Rhenium (Re)
First ionization energy: 756 kJ/mol

Osmium (Os)
First ionization energy: 814 kJ/mol

Iridium (Ir)
First ionization energy: 865 kJ/mol

Platinum (Pt)
First ionization energy: 864 kJ/mol